* rhodochrosite (MnCO3) (R-3c): r2SCAN+U bulk modulus B 110 GPa [experiment: bulk modulus = 107 GPa (calcite structure, powder, 300 K, high-pressure energy-dispersive XRD)]
* Ga5 Pd1 Zr1 (P4/mmm): r2SCAN bulk modulus B 106 GPa
* Ti2MnCo (Fm-3m): r2SCAN bulk modulus B 186 GPa
* O3 Sr1 Zn2 (Immm): SevenNet-0 (machine-learned potential) bulk modulus B 115 GPa
* As1 Bi4 Ga2 In3 (R3m): PET-MAD-S 1.6 (machine-learned potential) bulk modulus B 40 GPa
* Al1 Au3 Sr2 (Pmm2): r2SCAN bulk modulus B 55 GPa
* Ba5 O14 Ta4 (Amm2): r2SCAN bulk modulus B 132 GPa
* Al1 Fe8 Sc3 (P3m1): r2SCAN bulk modulus B 117 GPa
* Ag5 Pt1 Sc6 (Immm): r2SCAN bulk modulus B 97 GPa
* Ga2 Pt1 Rh1 Sr1 (P4/nmm): r2SCAN bulk modulus B 106 GPa
* Ge1 Se3 Sn2 (P3m1): PBEsol bulk modulus B 49 GPa
* Ba3 Bi2 O14 V3 (P-1): r2SCAN bulk modulus B 39 GPa
* epsilon-TaN (P-62m): PBEsol bulk modulus B 330 GPa [experiment: bulk modulus = 288 GPa (powder, synchrotron X-ray diffraction in a diamond anvil cell)]
* Ag3 Cd1 In4 La4 Mg4 (P-43m): PET-OMat-S (machine-learned potential) bulk modulus B 50 GPa
* LiC6 (P6/mmm): r2SCAN bulk modulus B 161 GPa
* HfTi2Fe9 (R-3m): r2SCAN bulk modulus B 158 GPa